First-principles data

When dilithium cyanamide [I4/mmm] ((001) in-plane biaxial strain of +3%) is calculated with DFT-LDA, the hole eff. mass (directional harmonic avg.) is 1.079 m0, the E(ε) − E(0) is 3.799 meV per atom and the average in-plane stress (σxx + σyy)/2 (tensile > 0) is 2.005 GPa.

When KTlF4 [P-6] is calculated with r²SCAN, the magnetization M is 0.00 Bohr magnetons per atom.

When LiRaF3 [P6_3/mmc] is calculated with HSE, the calculated energy band gap is 9.28 eV.

We ran r²SCAN on ThGe [Fm-3m] and found that its calculated density is 8.95 g/cc, its crystal binding energy relative to isolated atoms is 5.82 eV atom⁻¹ and its N(EF) is 0.235 per eV per atom. Experimentally, it has a density of 9.17 g/cm³ (NaCl type, X-ray).

When a 2D sheet of zinc tungsten oxide [C2/c] (1-layer slab) is calculated with DFT-LDA, the cleaving energy is 0.44 J m⁻².

When Sr3Al2Ge2 [Immm] is calculated with r²SCAN, the ρ(300 K) is 64.4 micro-ohm cm.

When Sr4Cr3O7 [Immm] is calculated with r²SCAN, the magnetization M is 0.00 Bohr magnetons per atom.

We ran r2SCAN+rVV10 on Eu2SnCl6 [I4/mmm] and found that its calculated energy band gap is 0.00 eV.

We ran r²SCAN on BaBi4Sb3 [Pm-3m] and found that its calculated density is 7.80 g/cc, its energy relative to the most stable decomposition products is 266 meV per atom, its crystal binding energy relative to isolated atoms is 2.43 eV atom⁻¹ and its N(EF) is 0.75 per eV per atom.

When Ta2W5Ru [P4/mmm] is calculated with GGA-PBE, the magnetization M is 0.00 Bohr magnetons per atom.

When Zr3Cu4Si2 [P-62m] is calculated with DFT-LDA, the density of states N(E) averaged over approximately EF ± 0.4 eV is 0.419 states/eV per atom.

When PaO2Br [Cmcm] is calculated with r²SCAN, the calculated density is 6.43 g/cc, the energy relative to the most stable decomposition products is -57 meV per atom and the crystal binding energy relative to isolated atoms is 6.61 eV atom⁻¹.

When Ni3Sn2P2 [R-3m] is calculated with GGA-PBEsol, the C33 is 189.4 GPa, the C44 is 51.42 GPa, the Poisson's ratio νH in the Hill approximation is 0.341, the longitudinal sound velocity vl (polycrystalline) is 4.825 km s⁻¹, the isotropic aggregate VS is 2.373 km s⁻¹ and the Debye temperature derived from elastic moduli is 320.7 K.

When a 2D sheet of PbHgTe2 (2L, parallel, top-layer Te over bottom-layer Hg) is calculated with MACE-MPA-0+D3(BJ) (machine-learned potential), the bilayer binding energy is 0.335 J m⁻².

We ran HSE on the (001) surface of rock-salt RbCl [Fm-3m] (9.8 Å film) and found that its surface electron affinity (EA) is 0.97 eV. In the lab, RbCl (Fm-3m) shows a surface electron affinity of 0.5 eV (film, photoelectric yield with synchrotron radiation).

When LuGe2 [Cmcm] is calculated with r2SCAN+rVV10, the solar absorptance αs (flat surface) is 36 %, the plasmonic FOM (−Re ε/Im ε) at 633 nm is 0.43, the spectral reflectance at 633 nm is 60 %, the visible light transmittance of a film 10 nm thick is 30 %, the absolute reflectance anisotropy between polarizations at 633 nm is 13 points and the second-highest principal plasma energy divided by the highest is 0.87.

We ran r2SCAN+rVV10 with independent particles and r2SCAN+rVV10's gap on Na3As-type trisodium antimonide and found that its ε∞ (IPA) is 7.67 and its polarization-dependent absorption edge shift is 0.23 eV.

When the (110) face of aluminium arsenide (6.1 Å thick film) is calculated with vdW-DF-C09 (remark: doubtful: it includes the strain energy of another functional's geometry), the surface energy is 1.03 J m⁻².

We ran GGA-PBE on TbPd5In4 [C2/m] and found that its ΔHf is -0.61 eV atom⁻¹.

When rutile TiO2 [P42/mnm] is calculated with GGA-PBE, the relative permittivity εr (electronic contribution, averaged over directions) is 7.924 and the long-wavelength index of refraction (isotropic average) is 2.815. Experimentally, it has an electronic permittivity of 7.37 (rutile, weighted mean over directions) and a refractive index of 2.7 (rutile, visible).

When ZrCoNiSi2 [P4/nmm] is calculated with r²SCAN, the calculated density is 6.56 g/cc, the energy relative to the most stable decomposition products is 0 meV per atom, the crystal binding energy relative to isolated atoms is 5.68 eV atom⁻¹ and the N(EF) is 0.50 per eV per atom.

We ran r2SCAN+U+rVV10 on rhodium(III) oxide hydroxide [R3m] (spin polarization neglected) and found that its calculated direct gap Eg^dir is 1.87 eV.

When GdThSi4 [P6/mmm] is calculated with r²SCAN, the calculated density is 7.01 g/cc, the energy relative to the most stable decomposition products is 30 meV per atom, the crystal binding energy relative to isolated atoms is 5.36 eV atom⁻¹ and the N(EF) is 0.41 per eV per atom.

We ran r2SCAN+rVV10, harmonic on Zn2(Se2O4)(SeO3) [P1] and found that its minimum optical phonon frequency at q = 0 (r2SCAN, imaginary given as negative) is 58 1/cm, its maximum Γ-point phonon frequency ω_max (r²SCAN, no non-analytic term correction) is 835 1/cm, its lowest cell-doubling phonon frequency (r2SCAN, negative if imaginary) is 26 1/cm, its frequency of the most unstable phonon mode from r2SCAN (negative, or 0 if all modes are stable) is 0 1/cm, its maximum phonon frequency (r2SCAN) is 860 1/cm and its avg. phonon freq. (DFT, r2SCAN) is 335 1/cm.